Simulation summary

compound  symmetry  method  result  experimental value
InSbTe$_{3}$  P-1, No. 2  PBE+D3(BJ)  lattice constant a 4.257 Å; cell parameter along the b axis 7.370 Å; lattice constant c 10.09 Å  -
B2 CuSc  -  AM05  volume per atom 16.3 A^3/atom  volume = 17.26 Å³/atom (diffraction)